{"formula": "ordered Cd₀.₅Zn₀.₅Se", "sg": "P4̄m2", "case": "[001] axis strained by -3%, remaining dimensions unchanged", "experiment": "unstrained Cd0.5Zn0.5Se (alloy, F-43m): band gap = 2.1 eV (experimental value quoted from Adachi's 2009 compilation)", "xc": "PBE+D3", "calculated Eg (direct) [eV]": 0.906}
{"formula": "hafnium(IV) silicate", "sg": "I4₁/amd", "xc": "PBE0@PBE", "calculated Eg (direct) [eV]": 8.638}
{"formula": "Ca3PCl3", "sg": "Pm-3m", "xc": "PBEsol", "calculated Eg (direct) [eV]": 1.657}
{"formula": "tetragonal germanium(IV) oxide", "case": "+4.5% (100) biaxial strain, out-of-plane dimension fixed", "experiment": "unstrained GeO2 (rutile, P42/mnm): band gap = 4.68 eV", "xc": "LDA", "calculated Eg (direct) [eV]": 0.315}
{"formula": "B1 silver monobromide", "experiment": "AgBr (phase not stated): smallest direct gap = 4.44 eV (4.2 K, exciton peak plus binding energy, optical absorption)", "xc": "PBE0", "calculated Eg (direct) [eV]": 4.284}
{"formula": "cubic rubidium germanium triiodide", "case": "cell parameters taken from CsGeI₃", "xc": "HSE06@PBE", "calculated Eg (direct) [eV]": 0.837}
{"formula": "chalcopyrite silver gallium ditelluride", "experiment": "band gap = 1.32 eV", "xc": "HSE06@PBE", "calculated Eg (direct) [eV]": 1.111}
{"formula": "cubic perovskite lanthanum aluminium oxide", "case": "biaxially strained by -2.25% in the (001) plane", "experiment": "unstrained LaAlO3 (R-3c): band gap = 5.6 eV (single crystal, optical measurement)", "xc": "GW (G0W0@PBE)", "calculated Eg (direct) [eV]": 4.518}